Computed values

HfTa2Fe3 (space group #123) by r2SCAN + spin-orbit coupling -> orbital magnetic moment of hafnium with spins along c -0.030 μB, Ta orbital moment for magnetization along the a axis -0.003 μB
Gd4Mo4O11 (space group #55) by HSE06 -> calculated electronic band gap 0.75 eV
Sn3SeTe2 (space group #139), at 3 GPa by PBEsol -> volume per atom 28.0 A^3/atom
V3Mn2Al3 (space group #71) by r²SCAN -> elastic modulus c44 135 GPa, elastic modulus c55 119 GPa, elastic modulus c66 59.0 GPa
AsSe (space group #14), at 2 GPa by PET-OMAD-S+D3(BJ) (machine-learned potential) -> volume per atom 21.1 A^3/atom [measured: AsSe (P21/c) at ambient pressure: volume 26.63 Å³/atom (diffraction)]
Cs3Dy3HfS8 (space group #166) by r2SCAN+rVV10 (remark: 4f levels left out) -> energy above the convex hull 0.0 meV/atom, volumetric mass density 4.99 g/cc, DFT+SOC formation energy -2.111 eV/atom
BaCuCr2O8 (space group #2) by r²SCAN -> me* (DOS) 9.4 m0, effective density of states in the conduction band at 300 K 7.2e+20 cm⁻³, energy separation to the next conduction band of the same spin 0.99 eV, energy of the opposite-spin conduction band minimum above the CBM 1.03 eV, hole effective mass mh* 4.5 m0, valence-band density-of-states effective mass 4.1 m0
RbNaFeCl4 (space group #4) by HSE06 -> calculated electronic band gap 3.76 eV
CuInZrTe3 (space group #62) by r2SCAN+rVV10 -> D(EF) 0.025 per eV per atom
KSbO(OH)4 (space group #2) by r²SCAN -> calculated electronic band gap 4.09 eV
Ce2Pt2Pb (space group P4/mbm) by r²SCAN -> absolute local spin moment on Ce including SOC 0.75 μB
GaSn9(112) slab (space group #82) by r²SCAN -> E_surf 0.69 J/m²
Cr2Ru3Al (space group #164) by PBEsol -> volumetric mass density 9.37 g/cc, energy relative to competing phases 103 meV/atom, D(EF) 1.16 per eV per atom
Mg2SiO4 (space group P-3m1), Zr substituting for Mg (site 1 of 2), 1 in 8 by DD-PBE0 (remark: doubtful: the moment doesn't fit the electron count, so bands are partly filled on this k-mesh) -> calculated largest Eg near the Fermi energy 5.053 eV, calculated HOMO-LUMO energy gap ΔEHL 0.000 eV, total spin moment ms of the cell 1.5 μB, largest local spin magnetic moment μ_spin 1.133 μB [measured: undoped Mg2SiO4 (forsterite, Pnma): band gap 8.7 eV (300 K, normal-incidence specular reflectance)]
BaAgAuS2 (space group #12), neutral silver monovacancy, 30-atom host supercell, chemical potentials taken from the elemental phases by r²SCAN -> defect formation energy 0.74 eV
CaO2 (space group #63), (001)-plane biaxial strain: +3% by r²SCAN -> calculated electronic band gap 2.75 eV